{"compound": "sulfurous anhydride", "space_group": "Pmc2_1, #26", "method": "rVV10", "atomic volume [Å^3/atom]": 14.0, "expt.": "SO2 (Aea2): volume 18.45 Å³/atom (143 K, diffraction)"}